First-principles data

r2SCAN+rVV10 with HSE06 band edges predicts that a film of ThTe (100) [Pm3̄m] on CoAsS (010) [Pca2₁] (remark: this method failed a lab check: a barrier's change between two metals on one substrate) has a barrier height ΦBn of 0.55 eV and a barrier height ΦBp of 1.23 eV. DFT (r2SCAN) gives orthorhombic CaF₂ (Pnma) an average frequency weighted by the Ca partial VDOS of 227 cm⁻¹ and an average frequency weighted by the F partial VDOS of 270 cm⁻¹. hybrid DFT (HSE06) predicts that tetragonal Pt₅Fe₄ (I4/mmm) has a calculated band gap of 0.00 eV. DFT (r2SCAN) predicts that HfZr3Pd12 (P4/mmm) has a cell volume per atom of 15.9 Å³/atom. PBE+D3 predicts that Os₂RbO₆ beta-pyrochlore has a lattice parameter a of 10.163 angstrom. In experiments on it, a = 10.12 Å (beta-pyrochlore). r2SCAN and r2SCAN+rVV10 predicts that monoclinic Zn₂Cd₂Te₃Se (C2) (remark: signs depend on the cell's orientation) has a Pockels tensor component r63 of -2.46 pm/V and a Pockels tensor component r22 of -0.14 pm/V. DFT (r2SCAN) predicts that monoclinic Ag₂NpO₁₀P₂ (C2/m) has a ΔE to next VB (same spin) of 0.85 eV and an energy spacing ΔE between the α- and β-spin valence-band tops of 0.14 eV. DFT (r2SCAN) gives orthorhombic Ga₃RhHf₄ (Pmm2) a number of 4p electrons per gallium atom in filled states of 2.5 and an occupied Ga 4p band center relative to the Fermi level of -2.78 eV. DFT (r2SCAN) predicts that cubic BiAuPdRh (F4̄3m) has a CIE L* of 77, an a* (CIELAB colour) of 0.00, a CIE b* of 4 and a C* (CIELAB color) of 4. DFT (r2SCAN) gives the (100) surface of Rh8Ir (I4/mmm) a surface energy per unit area of 2.62 J/m². DFT (r2SCAN) gives Ta2Co3Si (Cmcm) a mass density of 12.52 g/cm^3, an E_compound − E_competing phases of 21 meV per atom, an E_coh of 6.18 eV atom⁻¹ and a density of states at the Fermi level of 0.91 per eV per atom. r2SCAN+rVV10 gives CdAlSbSe (R3m) a mass density of 4.93 g/cm^3, an E_compound − E_competing phases of -15 meV per atom and an E_coh of 3.16 eV atom⁻¹. hybrid DFT (HSE06) gives tetragonal Al₂SiS (I4̄2d) a calculated band gap of 1.75 eV. PET-OMat-S (machine-learned potential) gives cubic InIrFeZr (F4̄3m) (in the unit cell of TiFeIrIn) a minimum optical phonon frequency ω_min at the Γ point (imaginary modes negative) of 192.1 cm⁻¹. r2SCAN+rVV10 gives FePt (001) [P4/mmm] on a ZnS (100) [F4̄3m] substrate, fit 2 (remark: this method failed a lab check: work of separation) a work of separation (WoS) of 2.31 J/m². optB88-vdW gives tetragonal MnAuCaSi₂ (I4̄m2) an electronic DOS in a window of about ±0.2 eV centered on the Fermi energy of 0.581 states/eV per atom, a spin polarisation of the electronic states near the Fermi level of -15.49 % and a largest atomic spin magnetic moment of 3.087 μ_B. r2SCAN+rVV10 shifted to the HSE06 gap predicts that monoclinic KRbSiSe₃ (C2/m) has a refractive index in the long-wavelength limit of 2.03, a high-frequency relative permittivity of 4.13, a RI at 589 nm of 2.11, a long-wavelength birefringence of 0.110, a birefringence value (Δn) at λ = 589 nm of 0.131 and an Abbe number Vd of 17. DFT (r2SCAN) predicts that Ca2NiSn8 (P4/mmm) has a Re εr at 633 nm wavelength of -24 and an Im(ε) at 633 nm of 23. r2SCAN+rVV10 gives monoclinic ScCuTe₂ (C2/m) a nearest-neighbour bond length d(Cu–Te) of 2.57 angstrom and a nearest-neighbour bond length d(Sc–Te) of 2.88 angstrom. r2SCAN+rVV10 gives Zr5N2 (C2/c) a cell volume per atom of 17.2 Å³/atom. MACE-MPA-0 (machine-learned potential) predicts that Fe14CoPt (I4/mmm) has a cell volume per atom of 12.2 Å³/atom. HSE06 + SOC predicts that orthorhombic GeS (Pnma) has a number density of carriers of each sign without doping at 900 K of 4.9e+15 per cm³. hybrid DFT (HSE06) predicts that monoclinic OsSb₂O₆ (C2/c) has a maximum on-site magnetic moment of 1.21 μ_B and a magnetization of 0.00 T. DFT (r2SCAN) predicts that BaMgAl (I4/mmm) has a number of 5p electrons per barium atom in filled states of 6.0, an occupied Ba 5p band center relative to the Fermi level of -14.28 eV, a number of 3p electrons per aluminum atom in filled states of 3.3 and an occupied Al 3p band center relative to the Fermi level of -1.73 eV.